Calculations on a random alloy of Cr2Ga0.5Al0.5C in P63/mmc with r2SCAN meta-GGA yield an E_f of -0.10 eV atom⁻¹.
Calculations on Mg5TiIr6 in Immm with r2SCAN meta-GGA yield an E_f of -0.52 eV atom⁻¹.
With HSEsol, we obtain for MgCd2O3 in C2/m an E_f of -1.64 eV atom⁻¹.
With r2SCAN meta-GGA, we obtain for Y2Rh2Sn in C2/c an E_f of -0.91 eV atom⁻¹.
Calculations on Ti5MoRu4 in P4/mmm with r2SCAN meta-GGA yield an E_f of -0.69 eV atom⁻¹.
With HSE06 hybrid DFT, we obtain for Nb2CuC MAX phase (remark: doubtful: it includes the strain energy of another functional's geometry) an E_f of -0.29 eV atom⁻¹.
With r²SCAN+U, we obtain for Na3VSi4O11·H2O in P-1 an E_f of -2.60 eV atom⁻¹.
With DFT (PBEsol), we obtain for ordered Sn0.25Ge0.75S0.5Se0.5 in R3m an E_f of -0.31 eV atom⁻¹.
Calculations on calcium titanate (CaTiO3) in R-3 with r²SCAN+rVV10 yield an E_f of -3.45 eV atom⁻¹. When CaTiO3 (orthorhombic perovskite, Pnma) is measured, the formation enthalpy is -1660.6 kJ/mol (298 K).
With r2SCAN meta-GGA, we obtain for full-Heusler Fe2TiSb an E_f of -0.15 eV atom⁻¹.
Calculations on Cd3TeS2 in C2 with PET-OMat-S (machine-learned potential) yield an E_f of -0.45 eV atom⁻¹.
With r2SCAN meta-GGA, we obtain for PbYbF6 in C2/m an E_f of -3.09 eV atom⁻¹.
Calculations on Cu2InTe3 in Cc with r²SCAN+rVV10 yield an E_f of -0.24 eV atom⁻¹.
Calculations on scandium disilicide (ScSi2) in Cmmm with r2SCAN meta-GGA yield an E_f of -0.45 eV atom⁻¹.
With r²SCAN+rVV10, we obtain for Ba2Au2BiSb in P-6m2 an E_f of -0.98 eV atom⁻¹.
With PET-OMat-S (machine-learned potential), we obtain for Nb2Te9 in C2/c (remark: doubtful: it includes the strain energy of another functional's geometry) an E_f of -0.29 eV atom⁻¹.
Calculations on ZnV3O8 in Iba2 with r²SCAN+U yield an E_f of -2.27 eV atom⁻¹.
With r2SCAN meta-GGA, we obtain for CuRh2Se4 in Fd-3m an E_f of -0.48 eV atom⁻¹.
With PET-OMAD-S+D3(BJ) (machine-learned potential), we obtain for ordered BaS0.25Se0.75 in Cmmm an E_f of -2.10 eV atom⁻¹.
With HSE06+D3, we obtain for zinc-blende GaSb in F-43m an E_f of -0.19 eV atom⁻¹. When GaSb (F-43m) is measured, the formation enthalpy is -41.9 kJ/mol.
With DFT (PBEsol), we obtain for Ba2Cu6In in P-3m1 an E_f of 0.08 eV atom⁻¹.
Calculations on CuMo2O7 in P-1 with r²SCAN+U yield an E_f of -1.67 eV atom⁻¹.
With r²SCAN+rVV10, we obtain for RbZnInAs2 in C2/m an E_f of -0.46 eV atom⁻¹.
With r2SCAN meta-GGA, we obtain for Hf2TiN2 in C2/m an E_f of -1.61 eV atom⁻¹.
Calculations on Sc4GePSe2 in P2/m with r2SCAN meta-GGA yield an E_f of -1.64 eV atom⁻¹.
Calculations on TlMnF6 in R-3 with DFT (PBEsol) yield an E_f of -2.10 eV atom⁻¹.
Calculations on YAgTeSe in P2/m with SCAN+rVV10 yield an E_f of -1.18 eV atom⁻¹.
With PET-OMAD-S (machine-learned potential), we obtain for IrIn6 in P4/mmm an E_f of -0.04 eV atom⁻¹.
Calculations on Sb2TeSe2 in R3m with rev-vdW-DF2 yield an E_f of -0.22 eV atom⁻¹.
Calculations on Pd14AuGe in Amm2 with r2SCAN meta-GGA yield an E_f of -0.07 eV atom⁻¹.
Calculations on Ni3Rh2 in R-3m with r2SCAN meta-GGA yield an E_f of 0.04 eV atom⁻¹.
Calculations on Zr2ZnAl in I4/mmm with rev-vdW-DF2 (remark: doubtful: it includes the strain energy of another functional's geometry) yield an E_f of -0.37 eV atom⁻¹.